DFT results

r²SCAN+rVV10 gives the 1L-Bi2Te3/ZrSiTe interface a rigid work of separation of 0.301 J m⁻², an interfacial spacing of 3.35 Å, a WF of the contact of 4.89 eV and a vacuum-level shift ΔE_vac upon sheet adsorption of 0.00540 eV.
DFT (r2SCAN) gives CsCl-type LaIn (space group Pm-3m) a calculated band gap of 0.00 eV.
BEEF-vdW predicts that Ni2AgSb (space group Fm-3m) (on the lattice of Ni2CuSb) has a min. optical phonon freq. at Γ (imag. as negative) of 172.4 cm^-1.
DFT (r2SCAN) gives Ca8Zn2Zr3O16 (space group C2/m) an E_form of -3.04 eV atom⁻¹.
hybrid DFT (HSE06) gives HgScNpO6 (space group P312) a calculated band gap of 2.61 eV.
DFT-PBEsol predicts that MoPt2 (space group Immm) (-3% uniaxial strain along [010]) has a volume per atom of 14.8 A^3/atom. Measurements on unstrained MoPt2 (Immm) find a volume of 14.77 Å³/atom (diffraction).
r²SCAN + spin-orbit coupling gives conduction electrons in beta-LiAsSe2 (remark: The undoped crystal's own electrons and holes change the coefficient by 10 μV/K or more up to 10¹⁸ per cm³ at 900 K, and the second set's often at heavier doping and lower temperature too. Those values hang on the gap, and on giving electrons and holes the same relaxation time. r2SCAN usually makes a gap too narrow. HSE06 gives these bands a gap of 1.21 eV) a Seebeck coefficient at 300 K and a carrier concentration of 1e+18 cm⁻³ of -510 μV K⁻¹, a Seebeck coefficient at 300 K and a carrier concentration of 1e+19 cm⁻³ of -315 μV K⁻¹, a Seebeck coefficient at 300 K and a carrier concentration of 1e+20 cm⁻³ of -136 μV K⁻¹ and a Seebeck coefficient at 300 K and a carrier concentration of 1e+21 cm⁻³ of -28 μV K⁻¹.
DFT (r2SCAN) predicts that an In vacancy defect next to Mg replacing In in bixbyite In2O3 (remark: Mg_In–v_In(-4) may not be converged) has a (−3/−4) thermodynamic transition level above the valence band edge of 1.91 eV.
DFT (r2SCAN) predicts that Ta4RuC2 (space group Cmcm) has an imaginary part of the dielectric constant due to interband transitions at 0.5 eV of 59, an imaginary part of the dielectric constant due to interband transitions at 0.75 eV of 49, an imaginary part of the dielectric constant due to interband transitions at 1 eV of 40, an imaginary part of the dielectric constant due to interband transitions at 1.25 eV of 31, an imaginary part of the dielectric constant due to interband transitions at 1.5 eV of 26 and an imaginary part of the dielectric constant due to interband transitions at 2 eV of 22.
AM05 gives LaAlBr6 (space group Fm-3m) a min. optical phonon freq. at Γ (imag. as negative) of -38.75 cm^-1.
hybrid DFT (HSE06) predicts that kutnohorite CaMn(CO3)2 has a calculated band gap of 5.58 eV.
DFT (r2SCAN) predicts that SrO2 (space group P1) has a r2SCAN-calculated ε_inf of 3.46.
DFT (r2SCAN) gives CuCo5Te8 (space group F-43m) an average volume of copper atoms by Bader partitioning of 16.9 Å³, an average volume of cobalt atoms by Bader partitioning of 12.9 Å³ and an average volume of tellurium atoms by Bader partitioning of 28.1 Å³.
PET-OMat-S (machine-learned potential) predicts that Mg2RhAl3 (space group P63/mmc) has a Hill-averaged shear modulus GH of 43.37 GPa, a Hill-averaged Young's modulus of 112.7 GPa, a C11 of 143.1 GPa, a C12 of 68.07 GPa, a C13 of 62.39 GPa and a C33 of 170.2 GPa.
DFT (r2SCAN) predicts that CaCo2BP (space group I4mm) has an average volume of calcium atoms by Bader partitioning of 12.7 Å³, an average volume of cobalt atoms by Bader partitioning of 11.8 Å³, an average volume of boron atoms by Bader partitioning of 12.0 Å³ and an average volume of phosphorus atoms by Bader partitioning of 18.9 Å³.
r²SCAN+rVV10 gives P63/mmc Al5C3N(0001) on Fd-3m Ge(100) a minimum atom–atom distance between film and substrate of 2.22 Å and an interface dipole (ID) of -1.10 eV.
DFT (r2SCAN) predicts that SrZnPoO5 (space group C2/c) has a DOS effective mass md* of the conduction band of 0.37 m_e, an electron effective density of states (Nc) at 300 K of 5.6e+18 per cm³, an energy difference between the first and second conduction bands of 1.81 eV, a hole effective mass mh* of 2.7 m_e, a m*_DOS,h of 7.1 m_e and a valence-band effective DOS at 300 K of 4.8e+20 per cm³.
DFT (r2SCAN) predicts that Ba2Zn3F10 (space group C2/m) has a stiffness matrix element C44 of 36.6 GPa, a stiffness matrix element C55 of 28.1 GPa, a stiffness matrix element C66 of 32.3 GPa, a stiffness matrix element C15 of -2.3 GPa, a stiffness matrix element C25 of 3.3 GPa and a stiffness matrix element C35 of 5.9 GPa.
DFT (r2SCAN) gives Ti6Ga2H (space group P-3m1) a modulus of elasticity in shear of 48 GPa and a modulus of elasticity of 128 GPa.
DFT (r2SCAN) gives In4Se3S2 (space group C2/m) a density of electronic states g(E) within roughly 0.2 eV on either side of the Fermi level of 0.241 states/eV per atom.
DFT (r2SCAN) gives Mg5Rh2Ag (space group Pbam) a DOS(EF) of 0.49 per eV per atom.
r²SCAN+rVV10 predicts that amorphous Sn73In27 oxide (remark: a learned potential made the glass; this method failed its lab check; its conductivities tend to be low) has a thermal conductivity at 300 K from Allen-Feldman theory of 0.831 W/mK and a thermal diffusivity κ/(ρc) at 300 K of 0.334 mm²/s.
r²SCAN+rVV10 shifted to the HSE06 gap predicts that KNa2GdBr6 (space group R3) has a threshold energy for direct absorption of 1 per micrometer of 5.61 eV, a calculated absorption onset energy minus bandgap of 0.06 eV, a threshold energy for direct absorption of 10 per micrometer of 6.74 eV, an absorption coefficient at 589 nm from direct transitions of 0.00 per μm and a maximum theoretical PV efficiency for a 0.5-micrometer-thick absorber (direct absorption only) of 0.0 %.
DFT (r2SCAN) gives Zr2PtZn (space group P4/mmm) a total DOS at the Fermi energy calculated with SOC of 0.76 per eV per atom and a SOC-corrected cohesive energy of 5.10 eV atom⁻¹.